With DFT (r2SCAN), we obtain for ZnBr2 (I41/acd) a volume of 31 Å3/atom. As measured, ZnBr2 (I41/acd) has a volume of 29.42 Å³/atom (diffraction).

With DFT (LDA), we obtain for ZrSn2S3Se3 (No. 156) (pressure: 1 GPa) a volume of 22 Å3/atom.

With DFT (r2SCAN), we obtain for In2Cu4Au3 (No. 12) a volume of 16 Å3/atom.

Calculations on Ga3Fe7 (No. 12) with DFT (r2SCAN) yield a volume of 12 Å3/atom.

With PET-OMat-S (machine-learned potential), we obtain for CuGdSTe (No. 166) (uniaxial strain ε = +1% along [0001]) a volume of 24 Å3/atom.

Calculations on AuPd2Pt (No. 123) (under biaxial strain of +2% in the (001) plane) with r²SCAN+SOC yield a volume of 16 Å3/atom.

With DFT (r2SCAN), we obtain for Nb6VSn (Pm-3) a volume of 18 Å3/atom.

With DFT (r2SCAN), we obtain for PtPd2RuGe2 (No. 115) a volume of 16 Å3/atom.

With DFT (LDA), we obtain for InBNAs (No. 160) a volume of 14 Å3/atom.

Calculations on BaMg2NiGa (P4/mmm) with DFT (r2SCAN) yield a volume of 24 Å3/atom.

With DFT (r2SCAN), we obtain for BaPd2Ga2 (P21/c) a volume of 23 Å3/atom.

With hybrid DFT (HSE06), we obtain for Heusler Co2MnGa (Fm-3m) (-0.8% uniaxial strain along [110]) (remark: doubtful) a volume of 13 Å3/atom.

With DFT (r2SCAN), we obtain for defect chalcopyrite manganese gallium selenide (uniaxial strain ε = +0.5% along [001]) a volume of 25 Å3/atom. Measurements on unstrained MnGa2Se4 (I-4) find a volume of 24.76 Å³/atom (diffraction).

Calculations on PbSnSi4CGe5 (No. 146) (under biaxial strain of +0.8% in the (0001) plane) with DFT-PBEsol yield a volume of 22 Å3/atom.

Calculations on SnPdLaLi (No. 216) with DFT (r2SCAN) yield a volume of 21 Å3/atom.

Calculations on Sr4SbP2 (No. 122) with r²SCAN+rVV10 yield a volume of 30 Å3/atom.